Computed values

As2 S1 Sc3 (Immm, #71), at 20 GPa by HSE06 hybrid DFT → theoretical band gap 0.00 eV
Co2 Pd1 Pt1 (P4/mmm, #123) by SevenNet-0 (machine-learned potential) → shear modulus (Hill average) 65.53 GPa, Young's modulus (Hill average) 176.4 GPa, elastic constant C11 235.5 GPa, elastic constant C12 171.0 GPa, elastic constant C13 163.0 GPa, elastic constant C33 258.2 GPa
Cu16 O24 Os1 Si7 (Pm, #6) by B3LYP → theoretical band gap with spin-orbit coupling 2.40 eV, density 4.46 g/cm³, energy above competing phases 160 meV/atom
O2 Si1 (C2/m, #12) by BKS (force field) → volume 8.0 Å³ per atom [experiment: O2 Si1 (P3121): volume = 12.62 Å³/atom (diffraction)]
Ti4 V3 (R-3m, #166) by GGA-PBEsol → density 5.48 g/cm³, energy above competing phases 113 meV/atom, states at Fermi level 1.78 per eV per atom
La4 P1 Pt1 S2 (P2/m, #10) by r2SCAN+rVV10 → wavelength (dip in reflectance) 600 nm, reflectance (dip in reflectance) 17 %
Br7 Cs3 Pu2 (Cmmm, #65) by HSE06 hybrid DFT → theoretical band gap 0.93 eV
LaTaO4 (C2/c), at 600 K by r2SCAN meta-GGA → median free path (heat carriers) 4.4 nm, median speed (heat carriers) 2.5 km/s, median lifetime (heat carriers) 1.9 ps
SmPd2Ga (Pnma) by r2SCAN meta-GGA → absorption of a small sphere in water (400 to 700 nm) 17 μm²/μm³, absorption of a small sphere in water (700 to 1350 nm) 5.6 μm²/μm³
Ni1 Rh5 Ti2 (Pbam, #55) by r2SCAN meta-GGA → volume 13.6 Å³ per atom
3R-Ta2CS2 (R-3m) by r2SCAN+rVV10 → elastic constant (C11) 303 GPa, elastic constant (C12) 66.3 GPa, elastic constant (C13) 22.2 GPa, elastic constant (C33) 63.0 GPa, elastic constant (C44) 16.0 GPa, elastic constant (C14) -5.7 GPa
wurtzite CdO, conduction electrons by r2SCAN+SOC (remark: The undoped crystal's own electrons and holes change the coefficient by 10 μV/K or more up to 10¹⁸ per cm³ at 600 K and up to 10¹⁹ at 900 K, and the second set's often at heavier doping and lower temperature too. Those values hang on the gap, and on giving electrons and holes the same relaxation time. r2SCAN usually makes a gap too narrow. HSE06 gives these bands a gap of 1.10 eV) → highest power factor over relaxation time (300 K) 0.89 ×10¹⁰ W/(m K² s), highest power factor over relaxation time (600 K) 2.8 ×10¹⁰ W/(m K² s), highest power factor over relaxation time (900 K) 5.8 ×10¹⁰ W/(m K² s)
Al1 Au1 Fe2 (I4/mmm, #139) by r2SCAN meta-GGA (remark: metallic, and in good metals electrons carry most of the heat) → bulk over shear modulus 3.58, longitudinal sound speed 4.57 km/s, transverse sound speed 2.06 km/s, mean sound speed 2.33 km/s, Debye temperature 289 K, minimum lattice thermal conductivity 0.84 W/(m K)
ZrOS(100) [P2_13] on a MgS(100) [Fm-3m] substrate by r2SCAN+rVV10 with HSE06 band edges → valence offset (film less substrate) 0.0357 eV, conduction offset (film less substrate) -0.317 eV
CdF2(111) [Fm-3m] grown on HgF2(111) [Fm-3m] by r2SCAN+rVV10 → work of separation 1.25 J/m², shortest distance across 2.28 Å, interface dipole -0.0679 eV
Ga1 H1 Mn4 Ti3 (P4/mmm, #123) by r2SCAN meta-GGA → density 6.04 g/cm³, cohesive energy 3.81 eV/atom, states at Fermi level 0.50 per eV per atom